| Compound | Space group | Case | Method | Remark | Result | lab value |
|---|---|---|---|---|---|---|
| rhombohedral Cd3Sb2S4Te2 | R-3m | fixed Ca3Sb2S4Te2 cell | r2SCAN+rVV10 | - | frequency of the lowest Γ-point optical mode (negative values denote imaginary frequencies) 20.01 cm⁻¹ | - |
| tetragonal Ti3Au | P4/mmm | - | EAM (force field) | doubtful: it relaxed to a cell whose proportions differ from the given one's by over 8% | volume 18.0 Å3/atom | Ti3Au (Pm-3m): volume 17.83 Å³/atom (diffraction) |
| trigonal ScZr2N3 | P-3m1 | - | PBEsol | - | frequency of the lowest Γ-point optical mode (negative values denote imaginary frequencies) 150.6 cm⁻¹ | - |
| tetragonal Cu3AsTe4 | I-42m | -1% strain applied along the [100] axis | r²SCAN | - | volume 26.4 Å3/atom | - |